{"formula": "HoBi (rock salt, Fm-3m, Z = 4)", "source": "measured", "volume of the unit cell [Å³]": 241.7}
{"formula": "Ti5Si3 (D8_8, P63/mcm, 16 atoms per cell)", "source": "measured", "volume of the unit cell [Å³]": 246.1}